Simulation summary

With r²SCAN and r²SCAN+rVV10, we obtain for HgZn2Se3 [Cc, monoclinic] (remark: signs depend on the cell's orientation) a Pockels coefficient r33 of -7.99 pm/V, a Pockels coefficient r21 of -5.20 pm/V, a Pockels coefficient r62 of -4.43 pm/V, a Pockels coefficient r23 of 4.29 pm/V, a Pockels coefficient r11 of 4.08 pm/V and a Pockels coefficient r51 of 3.43 pm/V.
Calculations on Mg6InSn [P4/mmm, tetragonal] with SevenNet-l3i5 (machine-learned potential) yield a lowest Γ-point phonon frequency excluding acoustic modes (imaginary reported as negative) of 53.10 1/cm.
Calculations on Mg2Cu3Ga [P63/mmc] with hybrid DFT (HSE06) yield a calculated band gap of 0.00 eV.
Calculations on Cs2CuCmCl6 [Fm-3m, cubic] with r²SCAN+rVV10 yield an energy above the convex hull of 25 meV/atom, a cohesive energy of 3.91 eV per atom, a density of 4.63 g/cm³, a M_tot of 0.00 μB per formula unit and a formation energy per atom including spin-orbit coupling of -2.127 eV per atom.
Calculations on migration of the Mo(Cu)–Vac(Cu) pair in fcc Cu [Fm-3m, cubic] with DFT (r2SCAN) yield a ΔEm for 3D migration of 0.82 eV, a peak energy of the highest guest-atom jump of 0.82 eV, an activation energy of diffusion of 1.99 eV, a vacancy formation energy of 1.18 eV and an E_bind of the vacancy-impurity complex (attractive if > 0) of 0.01 eV.
With G0W0 from r²SCAN, with spin-orbit coupling where it matters, averaged at 300 K, over all directions, we obtain for argutite (GeO2) (start: r²SCAN, carriers: holes) a direction-averaged hole mass from G0W0 of 1.42 m_e.
Calculations on In2AlP3 [Imm2, orthorhombic] with hybrid DFT (HSE06) yield a calculated band gap of 2.15 eV.
With DFT (r2SCAN), we obtain for Y2AgGe3 [Fmmm] an ε1 at 633 nm of 5.0 and an imaginary part of the dielectric constant at a wavelength of 633 nm of 24.
With r²SCAN+rVV10, we obtain for Ge2MoS7 [Pc] a density of 3.42 g/cm³, a ΔE vs. competing phases of 35 meV/atom and a cohesive energy of 4.07 eV per atom.
Calculations on Tl2ErInI6 [R3, rhombohedral] with hybrid DFT (HSE06) (remark: 4f levels left out) yield a calculated Eg (direct) of 3.27 eV, a calculated fundamental gap including spin–orbit effects of 3.03 eV and a calculated spin-orbit-corrected direct band-gap energy of 3.11 eV.
With DFT (r2SCAN), we obtain for K3Th2NpN6 [C2/m, monoclinic] a cohesive energy of 5.06 eV per atom, a density of 6.84 g/cm³ and a formation energy per atom including spin-orbit coupling of -1.126 eV per atom.
Calculations on LaZn3Ga3 [P2_1/m, monoclinic] with DFT (r2SCAN) yield an absorption cross section per particle volume (C_abs/V) for a small sphere immersed in water, 400 to 700 nm of 10 μm²/μm³ and an absorption cross section per particle volume (C_abs/V) for a small sphere immersed in water, 700 to 1350 nm of 3.4 μm²/μm³.
With DFT (LDA), we obtain for the Re(Pb) defect in PbO2 [Pnma, orthorhombic] (1 of 8 replaced) (remark: doubtful: it includes the strain energy of another functional's geometry) an energy of substitution of -2.55 eV.
Calculations on PdPtAu2Cu2In2 [C222] with DFT (PBEsol) yield a mean Pd–neighbor distance (12 nearest neighbors) of 2.811 angstrom.
Calculations on LaScGa2 [Fm-3m] with DFT (r2SCAN) yield a density of states within about 0.2 eV of the Fermi energy of 0.467 states/eV per atom, a ⟨vF⟩ of 5.110 10⁵ m/s, a direction-averaged Drude plasma frequency of 4.205 eV and a direction-averaged ρλ of 18.01 10⁻¹⁶ Ω m².
Calculations on Ge2BiNbO6 [R3, rhombohedral] with optB88-vdW yield a calculated band gap of 1.77 eV.
Calculations on SrNbO3 [Cmcm] with hybrid DFT (HSE06) yield a calculated band gap of 0.00 eV.
Calculations on monolayer MgAl2S4 stacked on monolayer PtTe2 with r²SCAN+rVV10 yield an interlayer binding energy of 12.6 meV/Å^2, an interlayer distance d of 3.77 angstrom and an interface dipole Δ of -0.127 eV.
With DFT (r2SCAN), we obtain for Hf3ZrC2Sb2 [P3m1, trigonal] an average QTAIM atomic volume of Hf of 13.4 Å^3, an average QTAIM atomic volume of Zr of 13.8 Å^3, an average QTAIM atomic volume of C of 15.0 Å^3 and an average QTAIM atomic volume of Sb of 28.0 Å^3.
With DFT (r2SCAN), we obtain for AcTiO3 [Pm-3m, cubic] a magnetic moment of 0.00 μB/atom.
With PBEsol + SOC, we obtain for YTiPt6 [P4/mmm, tetragonal] a ρ (I ∥ a) at 300 K of 20 μΩ cm and a resistivity ρc at T = 300 K of 25 μΩ cm.
With hybrid DFT (HSE06), we obtain for the Au(Y) defect in amorphous Y2O3 (remark: this method missed its lab check; a learned potential made the glass) a spread (1σ) across sites of the vertical defect level above Ev for charge 0 to -1 of 0.25 eV, a spread (1σ) across sites of the vertical defect level above Ev for charge -1 to 0 of 0.36 eV, a spread (1σ) across sites of the vertical defect level above Ev for charge -1 to -2 of 0.39 eV and a spread (1σ) across sites of the vertical defect level above Ev for charge -2 to -1 of 0.21 eV.
Calculations on LaBiFe2O6 [Pmn2_1, orthorhombic] with hybrid DFT (HSE06) yield a calculated band gap of 3.61 eV. Experimentally, LaBiFe2O6 (orthorhombic perovskite, Pnma) has a band gap of 2.17 eV (ceramic, UV-Vis-NIR diffuse reflectance).
Calculations on VWRhPt [Pmmm, orthorhombic] ([100]–[001] shear strain: +4.5%) with hybrid DFT (HSE06) yield a lowest Γ-point phonon frequency excluding acoustic modes (imaginary reported as negative) of 105.9 1/cm.
With r²SCAN+rVV10 shifted to the HSE06 gap, we obtain for Al2Te5 [I4/m] a calculated blueshift of the absorption onset from the bandgap of 0.22 eV, a photon energy hν at the 10 per micron onset of direct absorption of 2.17 eV and a photovoltaic efficiency limit of a 0.5 μm film from direct optical transitions of 19.4 %.
Calculations on a vanadium dopant on an indium site in Sr3In2P4 [Pnnm, orthorhombic] with r²SCAN+rVV10 with HSE06 band edges yield a no. of unpaired e⁻ (charge +2) of 0.00, a no. of unpaired e⁻ (charge +1) of 1, a no. of unpaired e⁻ (charge 0) of 2 and a no. of unpaired e⁻ (charge -1) of 3.
With DFT (r2SCAN), we obtain for La2Si2O7 [P1, triclinic] a largest electro-optic tensor element rij of 1.51 pm/V, a maximum electro-optic figure of merit n³r of 9.79 pm/V and a maximum electro-optic figure of merit n³r/ε (ε along the field) of 0.73 pm/V.
With r²SCAN+U, we obtain for Tl2MgMnF6 [Fm-3m, cubic] a VB1–VB2 splitting in the spin channel of the VBM of 0.01 eV.
With DFT (r2SCAN), we obtain for RhAsSe [Pca2_1, orthorhombic] a compression modulus of 142 GPa.
Calculations on Nb4RuPt3 [Pmmm, orthorhombic] with DFT (r2SCAN) yield an ε2^inter(0.5 eV) of 44, an ε2^inter(0.75 eV) of 30, an ε2^inter(1 eV) of 28, an ε2^inter(1.25 eV) of 28, an ε2^inter(1.5 eV) of 29 and an ε2^inter(2 eV) of 30.
Calculations on KCaCrBr6 [P-31c, trigonal] with r²SCAN+U+rVV10 shifted to the HSE06 gap yield a photon energy hν at the 1 per micron onset of direct absorption of 3.35 eV, a calculated blueshift of the absorption onset from the bandgap of 0.02 eV, a photon energy hν at the 10 per micron onset of direct absorption of 3.51 eV, an α at 589 nm (direct transitions only) of 0.00 per μm and a photovoltaic efficiency limit of a 0.5 μm film from direct optical transitions of 2.0 %.
Calculations on MgHfAgIn [P4mm] with DFT (r2SCAN) yield a magnitude of the Hf quadrupole coupling constant of 932 MHz, a max. NQR freq. (Hf) of 200 MHz, a principal component of the electric field gradient at the silver site of 1.15 ×10²¹ V/m², a silver electric field gradient (EFG) asymmetry parameter of 0.00, a principal component of the electric field gradient at the indium site of -6.37 ×10²¹ V/m² and an indium electric field gradient (EFG) asymmetry parameter of 0.00.